According to r2SCAN, LaNi₅As₂ (Immm) has an E_form of -0.49 eV per atom.
According to r2SCAN, V₅Mo₅Si₆ (Amm2) has an E_form of -0.53 eV per atom.
At the SCAN level, Mg2Zn3CdSe2Te4 (C2) (remark: doubtful: it includes the strain energy of another functional's geometry) shows an E_form of -0.74 eV per atom.
At the optB88-vdW level, Li₂Ba₂ZrSe₃S₂ (C2/m) (remark: doubtful: it includes the strain energy of another functional's geometry) shows an E_form of -1.81 eV per atom.
According to r²SCAN+rVV10, RbTlHg₂Br₆ (C2/c) has an E_form of -0.88 eV per atom.
At the PBEsol level, Cu₂HgO₄ (I4₁/amd) shows an E_form of -0.43 eV per atom.
According to r2SCAN, Ba₂LaTc₂O₆N (I4/mmm) has an E_form of -2.34 eV per atom.
According to r2SCAN, CrB-type HfAl (Cmcm) has an E_form of -0.46 eV per atom. In experiments on HfAl (Cmcm), the formation enthalpy is -79.79 kJ/mol (direct synthesis calorimetry).
At the PBEsol+SOC level, Ti₂Ta₄N₃ (Cm) (remark: doubtful: it includes the strain energy of another functional's geometry) shows an E_form of -1.22 eV per atom.
According to MACE-MPA-0 (machine-learned potential), Ta7WN8 (P-3m1) has an E_form of -0.90 eV per atom.
According to r²SCAN+rVV10, HgNbI₆ (C2/m) has an E_form of -0.44 eV per atom.
At the r²SCAN+U+rVV10 level, Cs₂CrBrCl₅ (Fmm2) shows an E_form of -1.64 eV per atom.